First-principles data

As3Ge2PZn2 in C2 / SevenNet-l3i5 (machine-learned potential) (remark: without LO-TO splitting) / top optical phonon: 323 cm⁻¹
NiPt3V2 in Pmm2 / DFT-r2SCAN / largest spin moment within a sphere: 0.76 μB
10H-SZn in P63mc, H interstitial defect (H_i) / r2SCAN with HSE06 band edges / emission width at 300 K (hole capture at charge -1): 0.50 eV
WSi2N4/MoxW1−xS2 (x = 0.25) bilayer / r2SCAN+rVV10 / binding energy: 20.5 meV/Å² / spacing: 3.36 Å / interface dipole: -0.114 eV
chalcopyrite AlCuTe2, valence-band holes / HSE06 + spin-orbit coupling / Seebeck coefficient at 600 K (doping 1e+18 per cm³): 557 μV/K / Seebeck coefficient at 600 K (doping 1e+19 per cm³): 361 μV/K / Seebeck coefficient at 600 K (doping 1e+20 per cm³): 181 μV/K / Seebeck coefficient at 600 K (doping 1e+21 per cm³): 67 μV/K
CuMoTi4 in P4/mmm / DFT-r2SCAN / mean Bader charge (Ti): 0.70 e / mean Bader charge (Mo): -1.40 e / mean Bader charge (Cu): -1.38 e
Ni2SSe in R3m / r2SCAN+rVV10 / volume: 14.6 Å³ per atom
Cs2O7Pu2 in C2/m / DFT-HSE06 / computed band gap: 2.33 eV
antiperovskite CFe3Sn in Pm-3m, (100) slab, terminated by FeSn over Fe2C / DFT-r2SCAN / work function: 4.27 eV
Zr2AlN3 in Immm / DFT-HSE06 / energy of formation: -1.48 eV per atom
Ag2AlLa3 in P4/mmm / DFT-r2SCAN / elastic constant (C11): 68.6 GPa / elastic constant (C12): 41.5 GPa / elastic constant (C13): 46.0 GPa / elastic constant (C33): 70.6 GPa / elastic constant (C44): 26.4 GPa / elastic constant (C66): 33.0 GPa
Pd3PtZr4 in Pm / DFT-r2SCAN / elastic constant (C46): 0.6 GPa
beta-Al9Mn3Si, (10-10) slab / DFT-r2SCAN / surface energy: 1.38 J/m²
BaCrN4Th in P21/m / DFT-r2SCAN / bulk over shear modulus: 2.95 / longitudinal sound speed: 4.00 km/s / transverse sound speed: 1.93 km/s / mean sound speed: 2.17 km/s / Debye temperature: 251 K / minimum lattice thermal conductivity: 0.66 W/(m K)
YAgS2 in P2/m / DFT-PBEsol / lowest optical phonon at the zone centre (negative if imaginary): 55.67 cm⁻¹ / mean electronic relative permittivity: 7.408 / mean lattice thermal conductivity at 300 K: 0.934 W/(m K) / mean lattice thermal conductivity at 300 K with a single isotope of each element: 0.935 W/(m K) / long-wavelength refractive index (mean over directions): 2.722
chalcopyrite AgGaS2 in I-42d, interstitial Ga / r2SCAN with HSE06 band edges (remark: further charges may be stable) / transition level above valence band (+2/+1): 0.54 eV / transition level below conduction band (+2/+1): 1.71 eV / transition level above valence band (+1/0): 2.22 eV / transition level below conduction band (+1/0): 0.03 eV
CaCu2SrZn2 in P-3m1 / DFT-r2SCAN / interband ε2 (0.5 eV): 62 / interband ε2 (0.75 eV): 22 / interband ε2 (1 eV): 11 / interband ε2 (1.25 eV): 17 / interband ε2 (1.5 eV): 21 / interband ε2 (2 eV): 7.6
chalcopyrite MgN2Si / r2SCANh / computed least direct gap: 5.00 eV / density: 3.18 g/cm³ / energy above competing phases: 34 meV/atom [observed: MgN2Si (Pna21): smallest direct gap = 6.35 eV (film, optical transmittance), density = 3140 kg/m³ (ceramic, 300 K)]
B5MgNi12 in Immm / DFT-r2SCAN / resistivity times mean free path along worst axis: 28.7 ×10⁻¹⁶ Ω m²
L12 Pt3Zr in Pm-3m / DFT (LDA) / lowest optical phonon at the zone centre (negative if imaginary): 124.2 cm⁻¹
HRb2SbSn in P21/m, at 300 K / r2SCAN+rVV10 / median free path (heat carriers): 12 nm / median speed (heat carriers): 1.4 km/s / median lifetime (heat carriers): 7.9 ps
As4Nb5 in I4/m / DFT-r2SCAN / shear modulus: 67 GPa / Young's modulus: 169 GPa
LuCoIrGe2 in I-4m2, +0.75% biaxial strain in the (001) plane / DFT-r2SCAN / lowest optical phonon at the zone centre (negative if imaginary): 89.42 cm⁻¹
AlGa3S4Sn4 in Pm / PET-MAD-S 1.6 (machine-learned potential) (remark: doubtful: it includes the strain energy of another functional's geometry) / energy of formation: -0.40 eV per atom